Computed values

Compound & Symmetry & Case & Method & Remark & Result & lab value \\
\hline
triclinic Pd₁₃Ni₂ & No. 2 & - & r2SCAN & - & formation energy 0.00 eV/atom & - \\
trigonal Ca₂BaSe₃ & No. 164 & - & r2SCAN+rVV10 & - & B_0 48 GPa & - \\
orthorhombic MoTiB₄ & No. 71 & - & r2SCAN & - & single-crystal elastic constant C11 663 GPa; single-crystal elastic constant C12 103 GPa; single-crystal elastic constant C13 161 GPa; single-crystal elastic constant C22 662 GPa; single-crystal elastic constant C23 171 GPa; single-crystal elastic constant C33 453 GPa & - \\
tetragonal Ga₈RuZr₂ & No. 123 & - & r2SCAN & - & calculated energy gap 0.00 eV & - \\
monoclinic In₂Zn₂Y₃ & No. 12 & - & r2SCAN & - & L* 72; a* coordinate in CIELAB color space 7; b* 9; colour coordinate C* (CIELAB) 11 & - \\
Rb2S3 & Cmc21 & - & r2SCAN+rVV10 shifted to the HSE06 gap & - & refractive index at 589 nm for light polarized along a 2.27; refractive index n along [010] at λ = 589 nm 1.87; refractive index along the c axis at 589 nm 2.02 & - \\
orthorhombic Cr₅MoV₆ & No. 65 & - & r2SCAN & - & normalized volume derivative of the magnetic moment, (V/M)(dM/dV) 5.42; bulk modulus 129 GPa & - \\
AuAl & P4/nmm & (101) surface, 8.8 Å film & PET-OMAD-S (machine-learned potential) & - & E_surf 1.24 J/m² & - \\
La8AuIn2 & C2/m & - & r2SCAN & - & electric field gradient (EFG) V_zz at indium nuclei -6.19 ×10²¹ V/m²; (V_xx − V_yy)/V_zz at the In site 0.62; size of the In NMR quadrupolar coupling C_Q 116 MHz; max. NQR freq. (In) 18.6 MHz & - \\
Mg3Bi & P63/mmc & - & r2SCAN & - & position of the reflectivity dip 600 nm; reflectivity at the dip 63 % & - \\
tetragonal Cu₂Ca₃O₄I₂ & No. 139 & - & r2SCAN+rVV10 & - & size of the spin moment per copper atom with spin-orbit interaction included 0.49 μ_B & - \\
β-ThSiO₄ & - & - & r2SCAN & - & average volume per atom 12.4 A^3/atom & volume 12.34 Å³/atom (100 K, diffraction) \\
tetragonal Hg₂SiTe₄ & No. 82 & - & r2SCAN+rVV10 shifted to the HSE06 gap & - & refractive index perpendicular to the c axis at 589 nm 4.39; refractive index along the c axis at 589 nm 4.08 & - \\
monoclinic Ag₇Au₃ & No. 12 & - & LDA & - & N(E) within ~0.2 eV of E_F 0.272 states/eV per atom & - \\
P4/nmm HfSiS(001) on F-43m GaAs(100) & - & - & r2SCAN+rVV10 & this method failed a lab check: work of separation & work of separation (WoS) 0.32 J/m² & - \\
Tm2Ti2O7 & Fd-3m & Ti vacancy & HSE06 & 4f levels left out & charge-state transition level (+4/+3) referenced to the VBM 0.64 eV; charge-state transition level (+4/+3) under the CBM 3.77 eV; charge-state transition level (+1/0) referenced to the VBM 1.59 eV; charge-state transition level (+1/0) under the CBM 2.82 eV; charge-state transition level (0/-4) referenced to the VBM 1.88 eV; charge-state transition level (0/-4) under the CBM 2.53 eV & - \\
hexagonal In₂EuAs₂ & No. 194 & - & r2SCAN+rVV10 & - & calculated energy gap 0.00 eV & In2EuAs2 (P63/mmc): band gap 0.1 eV (doped, infrared interband onset) \\
hexagonal Bi₃ZnTi₅ & No. 193 & - & r2SCAN & - & small-sphere absorption in water over the 400–700 nm range 15 μm²/μm³; small-sphere absorption in water over the 700–1350 nm range 5.3 μm²/μm³ & - \\
tetragonal InTaTi₂ & No. 123 & - & r2SCAN & - & position of the reflectivity dip 410 nm; reflectivity at the dip 46 % & - \\
tetragonal V₂EuCeO₈ & No. 119 & - & r2SCAN & - & calculated energy gap 0.00 eV & - \\
RuNiCu2 & R3m & (11-20) surface, 7.7 Å film & PBEsol & - & E_surf 2.42 J/m² & - \\
tetragonal Si₃C₅ & No. 121 & - & HSE06 & - & calculated energy gap 2.13 eV & - \\
cubic CdCoRhTi & No. 216 & - & PBEsol & - & N(E) within ~0.4 eV of E_F 0.468 states/eV per atom & - \\
rhombohedral Sr₈AsP₃Cl₄ & No. 166 & - & r2SCAN+rVV10 & - & energy above the hull (EAH) 16 meV/atom; cohesive energy 4.14 eV/atom; mass density 3.52 g cm⁻³ & - \\
monoclinic IrYO₅ & No. 15 & - & r2SCAN & - & average volume per atom 13.9 A^3/atom & - \\
2D heterostructure PtTeS/PdS₂ & - & - & r2SCAN+rVV10 with HSE06 band edges & this method failed a lab check: barrier for holes & valence band discontinuity ΔE_v (positive if higher in PdS₂) 0.0760 eV & - \\
K4GeTe4 & P-43n & temperature: 300 & r2SCAN+rVV10 & - & lattice thermal conductivity along the c axis at 300 K (BTE, r2SCAN) 0.53 W/m·K & - \\
orthorhombic EuSeO₃Cl & No. 62 & - & r2SCAN & - & electric field gradient (EFG) V_zz at selenium nuclei -35.5 ×10²¹ V/m²; (V_xx − V_yy)/V_zz at the Se site 0.15; electric field gradient (EFG) V_zz at chlorine nuclei 4.94 ×10²¹ V/m²; (V_xx − V_yy)/V_zz at the Cl site 0.42; size of the Cl NMR quadrupolar coupling C_Q 9.76 MHz; max. NQR freq. (Cl) 5.02 MHz & - \\
triclinic V₂NiTe₂O₁₀ & No. 2 & - & Boltzmann equation in the hybrid HSE06 & without scattering by spins & ratio of κ_L along the most conductive direction to that along the least conductive at 300 K (Boltzmann transport, HSE06) 1.73; smallest eigenvalue of κ_lat (HSE06, phonon BTE, T = 300 K) 1.80 W/m·K; κ_l,avg (HSE06, T = 300 K) 2.61 W/m·K & - \\
triclinic ScCo₃Sr₆O₁₂ & No. 1 & - & r2SCAN+U shifted to the HSE06 gap & - & long-wavelength index of refraction 2.06; electronic dielectric constant 4.25; index of refraction n for 589 nm light 2.14; long-wavelength refractive-index anisotropy 0.168; birefringence at a wavelength of 589 nm 0.218; Abbe value 16 & - \\
α-AlLi₃H₆ & - & - & r2SCAN & - & lattice thermal conductivity along the a axis at 300 K from the Boltzmann transport equation with r2SCAN 6.89 W/m·K; lattice thermal cond. κ_latt ∥ b (T = 300 K, r2SCAN, Boltzmann eq.) 6.89 W/m·K; lattice thermal conductivity along the c axis at 300 K (BTE, r2SCAN) 6.92 W/m·K; phonon mean free path at 50% cumulative lattice thermal conductivity at 300 K (BTE, r2SCAN) 28.7 nm; mean κ_lat at 300 K with no phonon–isotope scattering (r2SCAN phonon BTE) 6.94 W/m·K; relative weight of four-phonon processes in the scattering of heat-conducting phonons at 300 K (r2SCAN Boltzmann transport) 8.0 % & - \\
C14H15N5S & P-1 & - & r2SCAN+rVV10 & - & m_e* 5.10 m_e & - \\